First-principles data

compound & space group & case & expt. & theory & calculated band gap E$_{g}$ [eV] \\
\hline
V$_{2}$O$_{5}$ (vanadium pentoxide) & C2/m, #12 & - & V2O5 (orthorhombic Pmmn): optical gap = 2.08 eV (powder, 300 K, UV-vis diffuse reflectance) & r2SCAN+U+rVV10 & 2.4 \\
La$_{2}$HfO$_{5}$ & C2/c, #15 & start: r²SCAN & - & GW (G0W0 from r2SCAN) & 5.7 \\
inverse spinel zinc orthostannate & Imma, #74 & - & - & DFT-HSE06 & 2.8 \\
La$_{2}$Ni$_{2}$Au & Cmmm, #65 & - & - & DFT-r2SCAN & 0.0 \\
Sc$_{3}$SiS$_{2}$ & Immm, #71 & - & - & DFT-r2SCAN & 0.0 \\
LuMg$_{4}$Al$_{3}$Cr$_{4}$S$_{16}$ & P2/m, #10 & - & - & DFT-r2SCAN & 1.9 \\
AlInN2 & P-4m2 & +2% uniaxial strain along [100] & Al0.5In0.5N (alloy, wurtzite, P63mc): optical gap = 2.56 eV (film, sputtered on sapphire, degenerate n-type 10^20-10^21 cm-3, Burstein-Moss shifted) & r2SCANh & 2.1 \\
Nb3Zr2W3 & Immm & +3.6% shear strain between [100] and [001] & - & DFT-r2SCAN & 0.0 \\
V$_{3}$O$_{3}$(PO$_{4}$)$_{2}$ & P2$_{1}$/c, #14 & - & - & DFT-HSE06 & 2.4 \\
PdS$_{2}$O$_{7}$ (palladium(II) disulfate) & P2$_{1}$/c, #14 & - & - & DFT-HSE06 & 3.6 \\
LiPbAuSe2 & P2/c & - & - & DFT-HSE06 & 0.9 \\
YScAlN3 & P3m1 & - & - & DFT-r2SCAN & 0.7 \\
ordered Mg$_{0.5}$Cd$_{0.5}$O & R$\bar{3}$m, #166 & - & - & DFT-HSE06 & 2.9 \\
YLuBi$_{2}$ & P4/mmm, #123 & on the lattice of YUBi2 & - & HSEsol & 0.0 \\
TaRuP & Pnma, #62 & - & - & LAK & 0.0 \\
ordered AlSb$_{0.5}$As$_{0.5}$ & I$\bar{4}$2d, #122 & - & - & DFT-HSE06 & 1.8 \\
Y6Ge2TeS3 & C2/m & - & - & DFT-HSE06 & 0.0 \\
TiAs$_{2}$O$_{7}$ (titanium pyroarsenate) & P2$_{1}$/c, #14 & - & - & DFT-r2SCAN & 3.4 \\
W$_{6}$PtAl & Pm$\bar{3}$, #200 & - & - & DFT-HSE06 & 0.0 \\
Tl$_{3}$Sc(AsO$_{4}$)$_{2}$ & P$\bar{3}$m1, #164 & - & - & DFT-HSE06 & 4.3 \\
In$_{3}$Ga$_{4}$AlAs$_{8}$ & Pm, #6 & +2% biaxial strain in the (010) plane, other dimensions held & - & CAM-B3LYP & 2.6 \\
Ba$_{2}$SrHgO$_{4}$ & P2/m, #10 & - & - & M06 & 3.4 \\
Ca$_{4}$Zr$_{3}$O$_{10}$ & I4/mmm, #139 & - & - & r2SCAN+rVV10 & 3.7 \\
KGaH$_{4}$P$_{4}$O$_{14}$ & P$\bar{1}$, #2 & - & - & DFT-HSE06 & 7.5 \\
RbGd$_{2}$CuTe$_{4}$ & Cmcm, #63 & - & - & r2SCAN+rVV10 & 0.8 \\
Ba$_{2}$Ti$_{2}$O$_{5}$ & P4/mmm, #123 & - & - & DFT-r2SCAN & 0.0 \\
Sc4Ni2Tl5 & P2/m & - & - & DFT-r2SCAN & 0.0 \\
thortveitite-type nickel pyroarsenate & - & - & - & DFT-HSE06 & 4.7 \\
ordered Sr$_{0.75}$Ca$_{0.25}$Al$_{2}$ & P3m1, #156 & - & - & DFT-r2SCAN & 0.0 \\
Ce$_{2}$Ni$_{3}$OsSi$_{4}$ & P$\bar{4}$m2, #115 & - & - & DFT-r2SCAN & 0.0 \\
CsC2O2 & C2/m & +2.4% uniaxial strain along [010] & - & N12-SX & 4.3 \\
PdNiIn$_{2}$ & Fm$\bar{3}$m, #225 & (110) surface, 9.0 Å film & - & DFT-HSE06 & 0.0 \\